Computed values

CsK2As (#225)
functional: DD-RSH-CAM
theoretical energy gap: 1.62 eV

Pd3SnO8 (#10)
functional: DFT-HSE06
theoretical energy gap: 2.72 eV

CuInHfSe3 (#63)
functional: DFT-HSE06
theoretical energy gap: 0.94 eV

CaGe(PO4)2 (#12)
functional: DFT-HSE06
theoretical energy gap: 6.27 eV

Cs2RbAsO4 (#44)
functional: DFT-HSE06
theoretical energy gap: 4.74 eV

MgGaAlO4 (#91)
functional: DFT-r2SCAN
theoretical energy gap: 4.50 eV

LuHfNO2 (#24)
functional: DFT-HSE06
theoretical energy gap: 3.63 eV

hafnium trisulfide (HfS3) (#11)
functional: GW (G0W0 from r²SCAN)
theoretical energy gap: 2.33 eV
experiment: optical gap 1.95 eV (ZrSe3 type, diffuse reflectance spectroscopy)

Ta5C3As2 (R-3m), on the lattice of Ta5C3P2
functional: HSE12s
theoretical energy gap: 0.00 eV

ordered AgIn0.5Ga0.5Te2 (#82)
functional: r²SCAN+rVV10
theoretical energy gap: 0.66 eV
experiment: AgIn0.5Ga0.5Te2 (alloy, I-42d): band gap 1.14 eV (film, optical absorption)

Hf4RuZn3(1 1 0) surface (#123), film 9.2 angstroms in thickness
functional: DFT-HSE06
theoretical energy gap: 0.00 eV

CmSbO4 (#14)
functional: DFT-HSE06
theoretical energy gap: 3.21 eV

Na4RaP2 (#166)
functional: DFT-r2SCAN
theoretical energy gap: 1.22 eV

KGdPdO3 (C2/m)
functional: DFT-HSE06
theoretical energy gap: 2.43 eV

C12H12F6N2O4Si (#14)
functional: DFT-HSE06
theoretical energy gap: 4.56 eV

SbAsF8 (#11)
functional: DFT-HSE06
theoretical energy gap: 5.45 eV

Tl2LaPuS4 (P2/m)
functional: r²SCAN+rVV10
theoretical energy gap: 0.90 eV

K2SrUSe4 (#10)
functional: r²SCAN+rVV10
theoretical energy gap: 0.54 eV

GeIBr (#156), superlattice, 3/3 stacking
functional: DFT-HSE06
theoretical energy gap: 2.00 eV

Ba2Sc2Sb2S (I4/mmm)
functional: r²SCAN+rVV10
theoretical energy gap: 0.00 eV

ordered SrAg3Ga0.5Al0.5 (#12)
functional: DFT-r2SCAN
theoretical energy gap: 0.00 eV

MgMnGa4Se8 (C2)
functional: DFT-HSE06
theoretical energy gap: 2.83 eV

Pd3PtIn (#2)
functional: DFT-r2SCAN
theoretical energy gap: 0.00 eV

ordered Rb0.4K0.6F (#12)
functional: DFT-HSE06
theoretical energy gap: 7.56 eV

lanthanum oxytelluride (La2O2Te) (#139), [110] axis strained uniaxially by +2.25%
functional: DFT-r2SCAN
theoretical energy gap: 2.37 eV

FeCr2O8(NO2) (#12)
functional: DFT-HSE06
theoretical energy gap: 3.13 eV

MgHgZn2S4 (R3m), -2.4% biaxial strain in the (0001) plane
functional: DD-RSH-CAM
theoretical energy gap: 2.42 eV

matlockite-type BaFI (P4/nmm), (100) surface, 11.5 Å film
functional: DFT-r2SCAN
theoretical energy gap: 4.33 eV

NbAuZn2 (#65)
functional: BEEF-vdW
theoretical energy gap: 0.00 eV

praseodymium oxytelluride (Pr2O2Te) (#139)
functional: DFT-r2SCAN
remark: 4f levels left out
theoretical energy gap: 2.05 eV
experiment: optical gap 2.6 eV (roughly, at an unstated temperature, from a diffuse-reflectance Tauc plot, on a powder)

HfVAl6 (#123)
functional: DFT-r2SCAN
theoretical energy gap: 0.00 eV

ordered Mg0.75Zn0.25S (#215)
functional: PBEsol+D3(BJ)
theoretical energy gap: 2.77 eV